r2SCAN gives Zr5NiPb3 in P63/mcm an ε2 at 3 eV excluding the intraband (Drude) term of 15 and an ε2 at 5 eV excluding the intraband (Drude) term of 11.
r2SCAN predicts that CaYPdZn in Amm2 has a shear modulus μ of 19.7 GPa, a Young's modulus of 53.0 GPa, a lateral contraction ratio ν of 0.35, a D_calc of 5.28 g/cm^3, a modulus of hydrostatic compression of 55.9 GPa and a universal elastic anisotropy index of 0.58.
r2SCAN+rVV10 predicts that K2CuNbS4 in Fddd has an a of 5.525 Å, a length of lattice vector b of 12.969 Å and a c-axis lattice parameter of 22.868 Å. Measurements on it find a = 5.585, b = 13.132, c = 23.126 Å (diffraction, on the paper's own axes).
r2SCAN gives SrInF5 in C2/c (absolute temperature 300 K) a 3rd-order/2nd-order force ratio in percent for thermal displacements with classical statistics of 19, a four-phonon percentage of the total scattering rate of heat-carrying phonons of 16 and an off-diagonal contribution to lattice thermal conductivity in percent of 23.
r2SCAN+rVV10 predicts that CuSe2(001)/MgTe2O5(010), coincidence cell 3 (remark: this method failed a lab check: work of separation) has a work of separation W_sep of 0.508 J m⁻².
r2SCAN gives inverse Heusler Mn2NiGa in F-43m a wavelength of the reflectance dip of 540 nm and a R_min at the reflectivity dip of 41 %.
r2SCAN+U gives Li2Fe2O(PO4)2F in P1 a ΔE to next VB (same spin) of 0.05 eV.
r2SCAN with HSE06 band edges gives a CrSi contact to Si(110), with Li segregation (remark: this method failed its lab check) an n-type barrier height of 0.41 eV and a p-type barrier height of 0.71 eV.
r2SCAN gives Th35N36 in P4/mmm a D_calc of 11.54 g/cm^3, an E_hull (compound itself excluded from the hull) of 37 meV/atom, a cohesive energy of 7.06 eV per atom and a N(EF) of 0.46 per eV per atom.
PBEsol gives TiMoSi in Fmmm a lowest ω_opt(Γ) (< 0 if imaginary) of 145.8 1/cm, an e-ph coupling constant of 0.501 and an electron mean free path (EMFP) at room temperature of 2.822 nm.
r2SCAN gives Al4O5 in P21 a D_calc of 3.55 g/cm^3, an E_hull (compound itself excluded from the hull) of 97 meV/atom and a cohesive energy of 6.14 eV per atom.
r2SCAN+SOC predicts that the (010) facet of TiRh2 in Cmmm (slab thickness = 11.8 Å) has an average DOS within approximately ±0.2 eV of the Fermi level of 0.820 states/eV per atom.
r2SCAN predicts that Ni2MnSi in P4/mmm has a DOS at the Fermi level of 0.43 per eV per atom.
r2SCAN+rVV10 predicts that Rb2VSeS2 in C2/m has an electron effective mass me* at 20° from the (001) normal of 1.5 m0, an electron effective mass me* at 20° from a of 3.3 m0 and an electron effective mass along b of 6.3 m0.
SevenNet-l3i5 (machine-learned potential) gives In2TiFCl4 in P4/mmm a K0 of 19 GPa.
r2SCAN gives Y2Ni2Ir5 in R-3m a maximum ρλ over the transport axes of 22.0 ×10⁻¹⁶ Ω m².